Simulation summary

| Crystal | Space group | expt. | Functional | Result |
|---|---|---|---|---|
| CrFeP2 | Pmn21 | - | DFT (r2SCAN) | maximum atomic magnetic moment μ_max 1.88 μB; saturation magnetization 0.75 T; unsigned degree of spin polarisation at EF 40 %; min(E_non-FM) − EFM 12 meV per magnetic atom |
| GdO | R-3m | - | r²SCAN+rVV10 | maximum atomic magnetic moment μ_max 6.89 μB; saturation magnetization 0.00 T; min(E_non-FM) − EFM -44 meV per magnetic atom |
| MnAl3 | P42/mnm | - | DFT (r2SCAN) | maximum atomic magnetic moment μ_max 1.95 μB; saturation magnetization 0.00 T; unsigned degree of spin polarisation at EF 0.00 %; min(E_non-FM) − EFM -39 meV per magnetic atom |
| wolframite-type FeWO4 | - | ordered moment 4.75 μB (for Fe, at 30 K, by neutron diffraction, on a powder) | r²SCAN+U | maximum atomic magnetic moment μ_max 3.45 μB; saturation magnetization 0.00 T; min(E_non-FM) − EFM -5 meV per magnetic atom |